Simulation summary

LDA gives zinc-blende InP (space group F-43m) a direction-averaged hole mass m_h (harmonic mean) of 0.114 m0, a VRH shear modulus G of 33.91 GPa, a VRH-averaged elastic modulus E of 87.78 GPa, a single-crystal elastic constant C11 of 100.2 GPa and a single-crystal elastic constant C12 of 56.54 GPa. In the lab, it shows a hole mass of 0.56 m_e (300 K), a shear modulus of 34.3 GPa (isotropic average of measured elastic constants), a Young's modulus of 93.8 GPa (zincblende, isotropic polycrystal average), a C11 of 102 GPa (cubic, single crystal, 298 K) and a C12 of 58 GPa (zincblende).
PBE+D3(BJ) gives antifluorite dirubidium sulfide (-0.8% biaxial strain in the (001) plane) (remark: doubtful) a direction-averaged hole mass m_h (harmonic mean) of 3.771 m0.
PBEsol predicts that Li3NaC2O6 (space group C2/m) (remark: doubtful) has a direction-averaged hole mass m_h (harmonic mean) of 3.740 m0.
PBEsol gives Li5F3Cl2 (space group R-3m) (at 1.5 GPa) a direction-averaged hole mass m_h (harmonic mean) of 0.827 m0.
PBEsol gives InGaN2 (space group P3m1) (+1.2% biaxial strain in the (0001) plane) a direction-averaged hole mass m_h (harmonic mean) of 0.137 m0, a VRH shear modulus G of 70.53 GPa, a VRH-averaged elastic modulus E of 182.0 GPa, a single-crystal elastic constant C11 of 236.8 GPa and a single-crystal elastic constant C12 of 96.13 GPa.
PBE predicts that GaB2N2P (space group I-4m2) (+3.6% biaxial strain in the (001) plane) has a direction-averaged hole mass m_h (harmonic mean) of 0.365 m0.
PBEsol predicts that RbLuS2 (rubidium lutetium sulfide) (space group R-3m) (on the lattice of KLuS2) has a direction-averaged hole mass m_h (harmonic mean) of 0.456 m0.
PBEsol predicts that wurtzite BP (space group P63mc) has a direction-averaged hole mass m_h (harmonic mean) of 0.361 m0.
r2SCAN+rVV10 predicts that hexagonal cadmium(II) selenide (-3% biaxial strain in the (0001) plane) has a direction-averaged hole mass m_h (harmonic mean) of 0.255 m0. Measurements on unstrained CdSe (P63mc) find a hole mass of 0.6 m_e (density-of-states).
LDA gives sodium indate (NaInO2) (space group R-3m) (+1% uniaxial strain along [0001], other dimensions held) (remark: doubtful) a direction-averaged hole mass m_h (harmonic mean) of 1.401 m0.
PBEsol gives Sr2ZnN2 (strontium zinc nitride) (space group I4/mmm) (on the lattice of Ca2ZnN2) a direction-averaged hole mass m_h (harmonic mean) of 0.581 m0.
PBEsol gives InAl2P2As (space group I-4m2) a direction-averaged hole mass m_h (harmonic mean) of 0.240 m0, a VRH shear modulus G of 38.72 GPa, a VRH-averaged elastic modulus E of 99.11 GPa, a single-crystal elastic constant C11 of 135.3 GPa and a single-crystal elastic constant C12 of 33.10 GPa.